{"formula": "NbAsP", "sg": "C2/m, no. 12", "xc": "r²SCAN", "lowest optical phonon at the zone centre (negative if imaginary) [cm⁻¹]": 145.1, "mean linear thermal expansion coefficient at 300 K [10⁻⁶/K]": 6.459, "mean Grüneisen parameter at 300 K": 1.295, "heat capacity at constant pressure at 300 K [J/(mol K)]": 67.44, "entropy at 298.15 K [J/(mol K)]": 74.64}
{"formula": "ordered Mg0.25Cd0.75O", "sg": "P-43m, no. 215", "xc": "GGA-PBEsol", "lowest optical phonon at the zone centre (negative if imaginary) [cm⁻¹]": 78.75, "mean linear thermal expansion coefficient at 300 K [10⁻⁶/K]": 2.052, "mean Grüneisen parameter at 300 K": 0.296, "heat capacity at constant pressure at 300 K [J/(mol K)]": 41.22, "entropy at 298.15 K [J/(mol K)]": 51.84}
{"formula": "YCu4In", "sg": "F-43m, no. 216", "xc": "r²SCAN", "lowest optical phonon at the zone centre (negative if imaginary) [cm⁻¹]": 112.4, "mean linear thermal expansion coefficient at 300 K [10⁻⁶/K]": 14.42, "mean Grüneisen parameter at 300 K": 1.937, "heat capacity at constant pressure at 300 K [J/(mol K)]": 146.88, "entropy at 298.15 K [J/(mol K)]": 214.86}
{"formula": "PtPd2In", "sg": "P4/mmm, no. 123", "xc": "PET-OMAD-S (machine-learned potential)", "lowest optical phonon at the zone centre (negative if imaginary) [cm⁻¹]": 106.8, "mean linear thermal expansion coefficient at 300 K [10⁻⁶/K]": 12.52, "mean Grüneisen parameter at 300 K": 2.448, "heat capacity at constant pressure at 300 K [J/(mol K)]": 99.20, "entropy at 298.15 K [J/(mol K)]": 158.08}
{"formula": "SrAuP", "sg": "P-6m2", "xc": "PET-OMAD-S (machine-learned potential)", "lowest optical phonon at the zone centre (negative if imaginary) [cm⁻¹]": 101.8, "mean linear thermal expansion coefficient at 300 K [10⁻⁶/K]": 15.43, "thermal expansion coefficient across the c axis at 300 K [10⁻⁶/K]": 11.05, "thermal expansion coefficient along the c axis at 300 K [10⁻⁶/K]": 24.18, "mean Grüneisen parameter at 300 K": 1.702, "heat capacity at constant pressure at 300 K [J/(mol K)]": 72.96}
{"formula": "MgBe2S3", "sg": "Cc, no. 9", "xc": "r²SCAN", "lowest optical phonon at the zone centre (negative if imaginary) [cm⁻¹]": 122.2, "mean linear thermal expansion coefficient at 300 K [10⁻⁶/K]": 6.120, "mean Grüneisen parameter at 300 K": 0.781, "heat capacity at constant pressure at 300 K [J/(mol K)]": 118.50, "entropy at 298.15 K [J/(mol K)]": 110.34}
{"formula": "SnHf2SiO8", "sg": "Cmmm, no. 65", "xc": "PET-OMAD-S (machine-learned potential)", "lowest optical phonon at the zone centre (negative if imaginary) [cm⁻¹]": 74.67, "mean linear thermal expansion coefficient at 300 K [10⁻⁶/K]": 3.899, "mean Grüneisen parameter at 300 K": 0.938, "heat capacity at constant pressure at 300 K [J/(mol K)]": 221.4, "entropy at 298.15 K [J/(mol K)]": 210.0}
{"formula": "Zr2S", "sg": "P-3m1, no. 164", "xc": "PET-OMAD-S (machine-learned potential)", "lowest optical phonon at the zone centre (negative if imaginary) [cm⁻¹]": 140.6, "mean linear thermal expansion coefficient at 300 K [10⁻⁶/K]": 7.970, "thermal expansion coefficient across the c axis at 300 K [10⁻⁶/K]": 3.942, "thermal expansion coefficient along the c axis at 300 K [10⁻⁶/K]": 16.02, "mean Grüneisen parameter at 300 K": 1.446, "heat capacity at constant pressure at 300 K [J/(mol K)]": 68.40}
{"formula": "Mg3BN3", "sg": "P4/mmm, no. 123", "case": "under 10 GPa", "xc": "r²SCAN", "lowest optical phonon at the zone centre (negative if imaginary) [cm⁻¹]": 149.8, "mean linear thermal expansion coefficient at 300 K [10⁻⁶/K]": 7.644, "thermal expansion coefficient across the c axis at 300 K [10⁻⁶/K]": 8.533, "thermal expansion coefficient along the c axis at 300 K [10⁻⁶/K]": 5.867, "mean Grüneisen parameter at 300 K": 1.359, "heat capacity at constant pressure at 300 K [J/(mol K)]": 117.46}
{"formula": "SrAl2C2", "sg": "P-3m1, no. 164", "xc": "PET-OMAD-S (machine-learned potential)", "lowest optical phonon at the zone centre (negative if imaginary) [cm⁻¹]": 142.3, "mean linear thermal expansion coefficient at 300 K [10⁻⁶/K]": 7.232, "thermal expansion coefficient across the c axis at 300 K [10⁻⁶/K]": 5.286, "thermal expansion coefficient along the c axis at 300 K [10⁻⁶/K]": 11.12, "mean Grüneisen parameter at 300 K": 1.101, "heat capacity at constant pressure at 300 K [J/(mol K)]": 95.75}
{"formula": "MgSc3C", "sg": "Pm-3m, no. 221", "xc": "LDA", "lowest optical phonon at the zone centre (negative if imaginary) [cm⁻¹]": 178.9, "mean linear thermal expansion coefficient at 300 K [10⁻⁶/K]": 7.316, "mean Grüneisen parameter at 300 K": 1.007, "heat capacity at constant pressure at 300 K [J/(mol K)]": 114.70, "entropy at 298.15 K [J/(mol K)]": 129.35}
{"formula": "scheelite CaWO4", "experimental value": "linear thermal expansion coefficient = 14.1 10⁻⁶/K (scheelite, polycrystal, 298 to 1123 K, dilatometry), Grüneisen parameter = 1.177 (tetragonal, 293 K, Hill average of measured adiabatic single-crystal elastic constants), heat capacity = 27.9 cal/(mol K) (292 to 322 K, mean over range), standard entropy = 126.4 J/(mol K) (298.15 K, evaluated compilation)", "xc": "r²SCAN", "lowest optical phonon at the zone centre (negative if imaginary) [cm⁻¹]": 83.26, "mean linear thermal expansion coefficient at 300 K [10⁻⁶/K]": 10.57, "mean Grüneisen parameter at 300 K": 1.129, "heat capacity at constant pressure at 300 K [J/(mol K)]": 113.58, "entropy at 298.15 K [J/(mol K)]": 124.80}